Simulation summary

We ran DFT (r2SCAN) on BeZnCd2Se4 (P-42m) and found that its density is 5.321 g/cm³, its mean distance to the nearest neighbour is 2.394 Å, its lattice constant a is 5.708 Å, its lattice constant c is 5.892 Å, its mean distance from Zn to its 4 nearest neighbours is 2.477 Å and its mean distance from Cd to its 4 nearest neighbours is 2.633 Å.
When Ag5Cu3F12 (P-62m) is calculated with DFT (r2SCAN), the density is 6.03 g/cm³.
When a-Al0.59La0.23Ti0.18O1.59 is calculated with r²SCAN+rVV10 (remark: a learned potential made the glass), the density is 4.214 g/cm³, the Young's modulus is 115.481 GPa, the mean coordination of the cations is 5.265, the mean bond length is 2.052 Å and the formation energy is -3.396 eV/atom.
We ran SCAN on two-layer pseudowollastonite (CaSiO3) and found that its density is 2.95 g/cm³. As measured, it has a density of 2.9 g/cm³ (pseudowollastonite).
We ran DFT (PBEsol) on Pd5Bi (Cmme) and found that its density is 12.83 g/cm³, its mean distance to the nearest neighbour is 2.781 Å, its lattice constant a is 5.682 Å, its lattice constant b is 7.827 Å, its lattice constant c is 8.626 Å and its mean distance from the Bi site to its 8 nearest neighbours is 2.825 Å.
We ran r²SCAN+rVV10 on ZnSeO4 (I-4) and found that its density is 3.62 g/cm³, its energy above competing phases is 57 meV/atom and its cohesive energy is 3.66 eV/atom.
We ran r²SCAN+rVV10 on a-Si0.56Ge0.36Ca0.08O1.92 (remark: a learned potential made the glass) and found that its density is 2.93 g/cm³.
We ran optB86b-vdW on hexagonal TaMoSe2S2 (P-6m2) and found that its density is 6.93 g/cm³, its energy above competing phases is 1 meV/atom and its states at Fermi level is 0.47 per eV per atom.
When amorphous Fe0.72B0.15W0.13 alloy is calculated with DFT (r2SCAN) (remark: a learned potential made the glass), the density is 9.518 g/cm³, the mean coordination is 12.285, the mean bond length is 2.540 Å and the formation energy is 0.145 eV/atom.
We ran DFT (r2SCAN) on face-centered cubic Rh and found that its density is 12.46 g/cm³, its energy above competing phases is 0 meV/atom, its cohesive energy is 5.44 eV/atom and its states at Fermi level is 1.24 per eV per atom. As measured, Rh (Fm-3m) has a density of 12.41 g/cm³ (ccp, 293 K) and a cohesive energy of 556.5 kJ/mol (heat of atomisation).
When CaMg14ZnO16 (I4/mmm) is calculated with hybrid DFT (HSE06), the density is 3.79 g/cm³ and the energy above competing phases is 39 meV/atom.
We ran r²SCAN+U+rVV10 on rhombohedral Mo2O3 (R-3c) and found that its density is 6.67 g/cm³ and its energy above competing phases is -88 meV/atom.
When TiRu3B2 (Pmc21) is calculated with DFT (r2SCAN), the density is 9.18 g/cm³, the energy above competing phases is 69 meV/atom, the cohesive energy is 6.48 eV/atom and the states at Fermi level is 0.60 per eV per atom.
When cubic PdO2 (Pa-3) is calculated with DFT (r2SCAN), the density is 7.86 g/cm³, the energy above competing phases is 69 meV/atom, the cohesive energy is 3.64 eV/atom and the states at Fermi level is 0.43 per eV per atom. Measurements on PdO2 (rutile, P42/mnm) find a density of 7.44 g/cm³ (powder, pycnometric).
When Heusler Ir2MnAl (Fm-3m) is calculated with DFT (r2SCAN), the density is 14.11 g/cm³, the cohesive energy is 6.02 eV/atom and the states at Fermi level is 0.444 per eV per atom.
We ran DFT (r2SCAN) on tetragonal VSbO4 (I41md) and found that its density is 5.96 g/cm³ and its cohesive energy is 5.17 eV/atom. In experiments on VSbO4 (P42/mnm), the density is 5980 kg/m³.
When hexagonal PdHg (P63/mmc) is calculated with DFT (r2SCAN), the density is 13.91 g/cm³, the cohesive energy is 2.42 eV/atom and the states at Fermi level is 0.326 per eV per atom. Measurements on PdHg (potarite, P4/mmm) find a density of 14.88 g/cm³.
We ran r²SCAN+rVV10 on a-Si0.68Y0.32O1.84 (remark: a learned potential made the glass) and found that its density is 3.313 g/cm³, its Young's modulus is 79.878 GPa, its mean coordination of the cations is 4.764, its mean bond length is 1.919 Å and its formation energy is -3.241 eV/atom.
When tetragonal Fe2Co4NiBe (P4/mmm) is calculated with DFT (r2SCAN), the density is 8.12 g/cm³, the energy above competing phases is 133 meV/atom, the cohesive energy is 4.68 eV/atom and the states at Fermi level is 0.58 per eV per atom.
We ran r²SCAN+rVV10 on a-Zn0.55Ga0.28Zr0.17O1.31 (remark: a learned potential made the glass) and found that its density is 5.43 g/cm³.
We ran DFT (r2SCAN) on tetragonal Li2CdTiO4 (I-4m2) and found that its density is 4.57 g/cm³, its energy above competing phases is 138 meV/atom and its cohesive energy is 4.86 eV/atom.
We ran DFT (r2SCAN) on Os4Sb (P21/m) (no spin) and found that its density is 15.84 g/cm³, its cohesive energy is 6.85 eV/atom and its states at Fermi level is 0.593 per eV per atom.
When amorphous Ge-Se-Te-Sb (23 at.% Se, 23 at.% Te and 21 at.% Sb, balance Ge) is calculated with r²SCAN+rVV10 (remark: a learned potential made the glass), the density is 5.412 g/cm³, the Young's modulus is 27.141 GPa, the mean coordination is 2.930, the mean bond length is 2.660 Å and the formation energy is -0.016 eV/atom.
We ran r²SCAN+rVV10 on a-Hf0.73Y0.27O1.87 (remark: a learned potential made the glass) and found that its density is 8.24 g/cm³.
When alpha-Sr2VO4 is calculated with DFT (r2SCAN), the density is 5.243 g/cm³, the mean distance to the nearest neighbour is 2.100 Å, the lattice constant a is 3.800 Å, the lattice constant c is 12.73 Å and the mean distance from the V site to its 6 nearest neighbours is 1.935 Å. Measurements on it find a = 3.835, c = 12.565 Å (tetragonal K2NiF4-type, ceramic, powder diffraction).
We ran DFT (r2SCAN) on orthorhombic Ca4HfN4 (Cmcm) and found that its density is 4.29 g/cm³ and its cohesive energy is 4.95 eV/atom.